alpha-BiB3O6 (C2): calculated and measured properties

Electronic dielectric constant. Measurements give 3.3 (monoclinic, single crystal, along c, 300 K, polarized IR reflectivity). Calculations give 3.08 with PBE0, 3.09 with r2SCAN0, 3.14 with r2SCAN with independent particles and HSE06's gap, 3.52 with PBE+D3, 3.33 with r2SCAN with spin-orbit coupling, by independent particles and with the shift to HSE06's gap, on the r2SCAN structure, 3.45 with r2SCAN with independent particles and r2SCAN's gap, on the r2SCAN structure, 3.45 with r2SCAN, on the r2SCAN+rVV10 structure, 3.32 with r2SCAN shifted to the HSE06 gap+SOC, 3.495 with PBEsol, 3.08 with HSE06, 3.6 with revPBE+D3, 3.73 with LDA, 3.31 with r2SCAN and 3.4 with r2SCAN+D3.

Static dielectric constant. In the lab it is 13.8 (α, single crystal, 298 K, component eps33, constant stress) and 12 (α, single crystal, 298 K, eps11 component, constant stress, impedance method). Calculations give 8.4 with r2SCANh, 8.97 with PBE+D3, 8.57 with r2SCAN, 7.89 with PBE0, 9.25 with r2SCAN+rVV10, 8.99 with r2SCAN+D3, 8.19 with r2SCAN0, 8.02 with HSEsol, 9.61 with revPBE+D3, 8.57 with HSE06+D3, 8.97 with r2SCAN+D4, 7.9 with HSE06, 8.456 with PBEsol and 9.45 with LDA.

Heat capacity at 300 K. Experiment gives 169 J/(mol K) (heat capacity, 323 K). Calculations give 142.8 J/(K mol BiB3O6) with r2SCAN and 145 J/(K mol BiB3O6) with PBEsol.

Band gap. Measurements give 4.55 eV (single crystal). Calculations give 4.00 eV with revTPSS, 5.23 eV with r2SCANh, 5.99 eV with PBE0, 3.96 eV with PBE, 5.82 eV with GW (G0W0 from PBEsol), 5.28 eV with mBJ, 5.97 eV with G0W0 with spin-orbit coupling, 5.29 eV with HSE06, 3.87 eV with PBEsol, 4.42 eV with r2SCAN, 4.36 eV with r2SCAN+D3, 3.88 eV with WC, 5.78 eV with GW (G0W0 from PBE) and 3.72 eV with LDA.

Highest zone-center phonon (calculated without LO-TO splitting). Experiment gives 1484 cm⁻¹ (single crystal, 300 K, polarized infrared reflectivity). Calculations give 1493 cm⁻¹ with r2SCANh, 1440 cm⁻¹ with PBE, 1457 cm⁻¹ with PBEsol, 1476 cm⁻¹ with r2SCAN, 1450 cm⁻¹ with PET-OMAD-S (machine-learned potential), 1500 cm⁻¹ with HSE06 and 1376 cm⁻¹ with MACE-MPA-0 (machine-learned potential).

Volume. Experiment gives 11.13 Å³/atom (diffraction). Calculations give 11.83 Å³/atom with PBE0, 11.59 Å³/atom with PBEsol, 11.55 Å³/atom with r2SCAN, at 300 K with vibrations, 10.99 Å³/atom with r2SCAN+D4, 10.51 Å³/atom with LDA, 12.42 Å³/atom with PBE, 11.31 Å³/atom with r2SCANh, 11.84 Å³/atom with HSE06, 11.27 Å³/atom with rev-vdW-DF2, 11.88 Å³/atom with revTPSS, 11.01 Å³/atom with HSE06+D3, 11.19 Å³/atom with r2SCAN0, 11.37 Å³/atom with r2SCAN and 11.31 Å³/atom with HSEsol.

Bulk modulus. Experiment gives 38 GPa (high-pressure powder XRD). Calculations give 30.1 GPa with r2SCAN+rVV10, Reuss's bound, as under hydrostatic pressure, 52 GPa with r2SCAN, 47 GPa with vdW-DF3-opt2, 22.4 GPa with PBEsol, Reuss's bound, as under hydrostatic pressure, 22.9 GPa with optB88-vdW, Reuss's bound, as under hydrostatic pressure, 50.8 GPa with PET-OMAD-S (machine-learned potential), 48.3 GPa with LDA, 44.96 GPa with PBEsol, 48.6 GPa with rVV10, 52.5 GPa with HSE06, 30.1 GPa with r2SCANh, Reuss's bound, as under hydrostatic pressure, 32.4 GPa with HSE06, Reuss's bound, as under hydrostatic pressure, 21.4 GPa with PBE+D3, Reuss's bound, as under hydrostatic pressure and 52.5 GPa with PBE0.

Density. In the lab it is 5.033 g/cm³ (α, single crystal), 4.9 g/cm³ and 4.8969 g/cm³ (single crystal). Calculations give 4.834 g/cm³ with PBEsol, 4.95 g/cm³ with r2SCANh, 4.72 g/cm³ with HSE06, 5.05 g/cm³ with optB86b-vdW, 4.97 g/cm³ with rev-vdW-DF2, 5.09 g/cm³ with r2SCAN+D4, 4.93 g/cm³ with r2SCAN, 4.95 g/cm³ with HSEsol, 4.512 g/cm³ with PBE, 5.1 g/cm³ with r2SCAN+D3 and 5.08 g/cm³ with HSE06+D3.

Thermal expansion at 300 K. Measurements give 50.4 10⁻⁶/K (along b, 298.15 to 572.65 K, principal coefficient α2). Calculations give 15.41 10⁻⁶/K with PBEsol and 13.62 10⁻⁶/K with r2SCAN.